Tantalum
Electron affinity: 0.33 eV

Tungsten
Electron affinity: 0.82 eV

Rhenium
Electron affinity: 0.060 eV

Osmium
Electron affinity: 1.08 eV

Iridium
Electron affinity: 1.56 eV

Platinum
Electron affinity: 2.13 eV